r²SCAN run on monoclinic K4Sc5S10 (space group C2/m, #12) finished: magnetization M = 0.0 μB per atom
PBE run on LiVCoGe (space group F-43m) finished: site magnetic moment (max.) = 1.05 μB, volume magnetization μ0M = 0.24 T, magnitude of the spin polarization at the Fermi level = 100 %, magnetic energy difference ΔE = E_other − EFM (lowest-energy other order) = 76 meV per magnetic atom
r²SCAN run on orthorhombic Ti2NbVN4 (space group Cmmm, #65) finished: formation energy = -1.5 eV/atom
LDA run on MnSe (space group R-3m) finished: largest single-site spin moment (m_max) = 4.101 μB
PBEsol run on Pd (space group Fm-3m), -1.2% uniaxial strain along [001] finished: atomic volume = 15 Å³ per atom; vs experiment: unstrained Pd (Fm-3m): volume 14.75 Å³/atom (diffraction)
MACE-MPA-0+D3(BJ) (machine-learned potential) run on 1T-HfSe2 (space group P-3m1, #164), freestanding sheet, number of layers: 3 finished: cleaving energy = 0.5 J m⁻²
r²SCAN run on tetragonal KLuF4 (space group I41/amd, #141) finished: magnetization M = 0.0 μB per atom
BLYP run on cubic VFeSb (space group F-43m, #216) finished: atomic volume = 17 Å³ per atom